| crystal | space group | functional | lattice constant a [Å] | density [g/cm³] | mean distance to the nearest neighbour [Å] | experimental value |
|---|---|---|---|---|---|---|
| Li2AgSn | F-43m, no. 216 | r²SCAN | 6.545 | 5.697 | 2.834 | a = 6.552 Å (diffraction) |